DFT results

Within PBEsol, Zn2CaP2 in P-3m1, trigonal is found to have a volume of 18.5 Å3/atom. Experiment gives it a volume of 19.31 Å³/atom (diffraction). Within LDA, B1 PbSe (-1.6% uniaxial strain along [110]) is found to have a strain energy of 0.930 meV/atom and a σ (uniaxial, tension positive) of -0.848 GPa. Within r2SCAN+rVV10, AlBr3 in Imm2 is found to have a maximum zone-center phonon frequency without the nonanalytic correction of 474 1/cm, a wavenumber of the most intense Raman band in the 120–400 cm⁻¹ region of 203 1/cm, a Raman efficiency of the most intense line between 120 and 400 cm⁻¹ of 248.8 10⁻⁹ per cm and steradian, a total Raman dS/dΩ (non-LO modes, 120–400 cm⁻¹) of 250.8 10⁻⁹ per cm and steradian and an integrated intensity of the strongest Raman peak between 120 and 400 cm⁻¹ relative to the whole spectrum of 50 %. Ni6Co11Lu2 in R-3m, rhombohedral was studied in r2SCAN, where its ΔEf equals -0.15 eV/atom. Within PBEsol, AlCo2W in P4/mmm, tetragonal (remark: without LO-TO splitting) is found to have a highest optical phonon frequency at Γ of 360 1/cm. Within r2SCAN, NaBaPtH5 in Imm2 is found to have a net magnetization of 0.00 μB per atom. Within r2SCAN, CaCP2 in R-3m, rhombohedral is found to have a ΔEf of -0.15 eV/atom. Within r2SCAN, CuY2Si3 in P-6m2, hexagonal is found to have a net magnetization of 0.00 μB per atom. Be2ZnCl6 in Ibam, orthorhombic was studied in r2SCAN+rVV10, where its ΔEf equals -1.58 eV/atom. Within HSE06@PBE, rock-salt KI (at 2 GPa) is found to have a calculated energy band gap of 5.24 eV. As measured, KI (B1 (NaCl-type), Fm-3m) at ambient pressure has a band gap of 6.2 eV. AlGaNAs in Pmm2 was studied in PBEsol, where its ΔEf equals -0.36 eV/atom. GaZnAsBr in P63/mmc, hexagonal was studied in r2SCAN+rVV10, where its volume equals 24.6 Å3/atom.